DFT results

When the Lu self-interstitial (Lu$_{i}$) in LuO$_6$Y$_3$ (space group #5) is calculated with r2SCAN with HSE06 band edges (remark: further charges may be stable), the number of unpaired electrons (q = +3) is 0.00, the number of unpaired electrons (q = +2) is 1 and the number of unpaired electrons (q = 0) is 1.

As measured, Au2Nb3 (I4/mmm) has a volume of 17.34 Å³/atom (diffraction). We ran r²SCAN on Au$_2$Nb$_3$ (space group #139) and found that its volumetric expansion from zero-point vibrations relative to the static lattice is 0.27 % of volume, its V(300 K) is 17.84 A^3/atom, its crystal density (300 K) is 12.52 g/cm3, its static-lattice bulk modulus is 185 GPa, its inverse compressibility at 0 K is 183 GPa and its inverse compressibility at room temperature is 179 GPa.

When Pd2ZrGa (space group Pmmn) is calculated with r²SCAN, the size of the Zr NMR quadrupolar coupling C$_Q$ is 9.61 MHz, the highest pure quadrupole resonance frequency of zirconium is 2.88 MHz, the EFG tensor eigenvalue V$_{zz}$ for Ga is -3.32 ×10²¹ V/m², the EFG asymmetry parameter η at the Ga site is 0.04, the size of the Ga NMR quadrupolar coupling C$_Q$ is 13.7 MHz and the highest pure quadrupole resonance frequency of gallium is 6.86 MHz.

We ran r2SCAN+rVV10 on CrGaTe$_3$ (space group #62) and found that its computed minimum direct energy gap is 0.48 eV and its computed E$_g$ (with SOC) is 0.17 eV.

We ran r2SCAN+rVV10 on a neutral O vacancy in Sr2Bi2O2Te3 (space group C2/m) (O-rich) and found that its formation energy E$_f$ is 3.89 eV.

When O$_2$SeY$_4$ (space group #166) is calculated with r²SCAN, the electronic DOS in a window of about ±0.2 eV centered on the Fermi energy is 0.431 states/eV per atom, the isotropic shear modulus μ (Hill approximation) is 54.52 GPa, the VRH-averaged elastic modulus E is 136.7 GPa, the elastic tensor component C$_{11}$ is 170.2 GPa, the elastic tensor component C$_{12}$ is 53.12 GPa and the elastic tensor component C$_{13}$ is 55.86 GPa.

We ran r²SCAN on the (100) surface plane of Al$_4$Ti$_2$Y (space group #139) (top layer 2 Al, then YTi$_2$) and found that its surface formation energy is 1.81 J m-2.

We ran r²SCAN on AlCu$_6$GaSr$_2$ (space group #166) and found that its worst-axis ρ$_{0λ}$ is 21.5 ×10⁻¹⁶ Ω m².

As measured, InN (wurtzite, P63mc) has a density of 6810 kg/m³, or 6.81 g/cm³ (300 K) and a cohesive energy of 3.99 eV per atom. When rock-salt InN (space group #225) is calculated with r²SCAN, the D$_{calc}$ is 8.48 g/cm3 and the atomisation energy per atom is 3.52 eV per atom.

We ran PET-MAD-S 1.6 (machine-learned potential) on Sc4N2Te3 (space group Pnma) (-3% uniaxial strain along [100]) and found that its total energy per atom referenced to zero strain is 6.036 meV/atom and its uniaxial stress (tension positive) is -2.803 GPa.

We ran r²SCAN on the (101) surface plane of CLi$_2$N$_2$ (space group #139) and found that its surface formation energy is 0.37 J m-2.

When BiSe$_6$Ti$_2$ (space group #12) is calculated with r2SCAN+rVV10, the DOS at E$_F$ is 0.36 per eV per atom.